Computed values

When InAg$_{4}$Sm (F$\bar{4}$3m, #216) is calculated with r²SCAN, the volume is 20.3 Å³ per atom.
When Cu$_{2}$Ni$_{6}$Co$_{9}$Y$_{2}$ (P6$_{3}$/mmc, #194) is calculated with r²SCAN, the density is 8.29 g/cm³, the energy above competing phases is 47 meV/atom, the cohesive energy is 4.66 eV/atom and the states at Fermi level is 0.58 per eV per atom.
When SbTeCl (P3m1, #156) is calculated with r2SCAN+rVV10, the computed Kane energy of the transition across the least direct gap is 0.72 eV.
We ran r2SCAN+rVV10 on Na$_{2}$Si$_{5}$B$_{50}$O$_{18}$ (P1, #1) and found that its formation energy is -1.17 eV per atom.
We ran r2SCAN, of the electrons alone, at long wavelengths on ZnHgSiTe$_{4}$ (I$\bar{4}$, #82) and found that its birefringence is 0.128 and its refractive index is 3.191.
We ran PBEsol+D3(BJ) on a sheet of ordered HfS$_{1.5}$Se$_{0.5}$ (Cm, #8) (3-layer-thick film) and found that its cleavage energy is 0.69 J/m².
We ran HSE06 on Rb2Bi2Cl5F3 (Amm2) and found that its computed band gap is 4.78 eV.
When Al2O3: α-Al2O3 with 1 C, 2 O and 2 H added, and 1 Al removed, in charge state −1, structure b9be07 is calculated with PBEsol, the energy from the start is -2.54 eV.
When CaZnO2 (I41/amd) is calculated with LDA (remark: doubtful), the hole mass (harmonic mean over directions) is 1.134 m_e.
When MgCO3 (R-3c) is measured, the shear modulus is 68 GPa (magnesite, single crystal, 298 K, isotropic average), the Young's modulus is 169.7 GPa (magnesite), the C11 is 259 GPa (magnesite), the C12 is 75.6 GPa (magnesite), the C13 is 58.8 GPa (magnesite, 298 K) and the C33 is 156 GPa (magnesite). We ran PET-OMAD-S (machine-learned potential) on magnesite (MgCO$_{3}$) (R$\bar{3}$c, #167) and found that its shear modulus (Hill average) is 72.44 GPa, its Young's modulus (Hill average) is 178.3 GPa, its elastic constant C11 is 263.7 GPa, its elastic constant C12 is 67.40 GPa, its elastic constant C13 is 51.32 GPa and its elastic constant C33 is 158.2 GPa.
In experiments on Cs2UO2Br4 (P21/c), the volume is 33.03 Å³/atom (100 K, diffraction). When Cs2UO2Br4 (C2/m) is calculated with r²SCAN, the volume is 33.6 Å³ per atom.
When CsCl-type AgLi (Pm$\bar{3}$m, #221) is calculated with PBEsol (remark: without LO-TO splitting), the highest zone-center phonon is 342 cm⁻¹.
When LiH$_{3}$F$_{4}$ (Cmc2$_{1}$, #36) is calculated with r²SCAN, the density is 1.24 g/cm³ and the cohesive energy is 3.54 eV/atom.
We ran PET-MAD-S 1.6 (machine-learned potential) on ordered Mg$_{0.5}$Hg$_{0.5}$S (P$\bar{4}$m2, #115) (at the lattice parameters of CdHgS$_{2}$) and found that its lowest optical phonon at the zone centre (negative if imaginary) is 55.59 cm⁻¹.
In the lab, ZnO (P63mc) shows a highest zone-centre phonon of 552 cm⁻¹ (the silent B1 mode, at 10 K, by inelastic neutron scattering, on a single crystal). We ran PET-OMAD-S (machine-learned potential) on zincite (ZnO) (under 12 GPa pressure) (remark: without LO-TO splitting) and found that its highest zone-center phonon is 581 cm⁻¹.
We ran r2SCANh on Cu$_{2}$Li$_{4}$Se$_{3}$ (P$\bar{3}$m1, #164) and found that its volume is 16.8 Å³ per atom.
We ran r²SCAN on YSiB$_{3}$O$_{8}$ (P2$_{1}$2$_{1}$2$_{1}$, #19) and found that its volume is 9.5 Å³ per atom.
When LiBH$_{4}$ (Cc, #9) is calculated with the Bethe-Salpeter equation for an X-ray absorption spectrum (on r2SCAN's bands), the cross-section at the first peak of the Li K edge by the Bethe-Salpeter equation is 12.46 Mb.
When CaSHBr (P6$_{3}$mc, #186) is calculated with G0W0 from r2SCAN, before the exciton, the computed band gap by G0W0, before the exciton is 6.75 eV.
We ran r2SCAN+rVV10 on LiZnSb (F-43m) and found that its formation energy is -0.44 eV per atom.
We ran r²SCAN on BeOsV$_{2}$ (Ama2, #40) and found that its density is 10.29 g/cm³, its cohesive energy is 5.62 eV/atom and its states at Fermi level is 0.63 per eV per atom.
We ran r²SCAN on PtPb$_{5}$S$_{4}$ (R$\bar{3}$m, #166) (nonmagnetic calculation) and found that its density is 8.75 g/cm³, its cohesive energy is 3.67 eV/atom and its states at Fermi level is 0.111 per eV per atom.
When SnSe:Na ([Na] = 10^20.42 cm⁻³, growth temperature 450 °C, anion share 1) is calculated with r2SCAN (remark: in holes, at the solubility limit), the log10 of the doping limit per cm³ is 20.29.
When Na4CuAgSb2 (Amm2) is calculated with r2SCAN+rVV10, the electron effective mass is 0.36 electron masses.
We ran r²SCAN on ZnNi$_{4}$Sc (F$\bar{4}$3m, #216) and found that its formation energy is -0.38 eV per atom.
When Pd$_{2}$MgLi$_{3}$Ge$_{2}$ (P3m1, #156) is calculated with r²SCAN, the width of the hyperbolic range of photon energy is 0.00 eV, the chroma C* is 11, the lightness L* is 81, the redness a* is 2, the yellowness b* is 10 and the least plasma energy over polarisations is 3.30 eV.
When xenotime-type EuAsO$_{4}$ is calculated with PBE, the density is 5.62 g/cm³, the energy above competing phases is -161 meV/atom, the cohesive energy is 4.96 eV/atom and the states at Fermi level is 1.54 per eV per atom.
We ran r²SCAN on NbHfN (P4/nmm, #129) and found that its formation energy is -1.24 eV per atom.
We ran PBE+D3(BJ) on SbGaSe2Te (C2/m) and found that its formation energy is -0.24 eV per atom.
When Mn$_{3}$K$_{4}$H$_{2}$S$_{6}$ (C2, #5) is calculated with r²SCAN, the magnetic moment is 0.33 μB per atom.
When Pa2IrSb4 (P-4m2) is calculated with PBE, the density is 10.64 g/cm³, the energy above competing phases is 14 meV/atom, the cohesive energy is 5.17 eV/atom and the states at Fermi level is 0.45 per eV per atom.
We ran r²SCAN on Ti2VC3 (P-3m1) and found that its density is 5.22 g/cm³, its energy above competing phases is 15 meV/atom, its cohesive energy is 6.99 eV/atom and its states at Fermi level is 0.35 per eV per atom.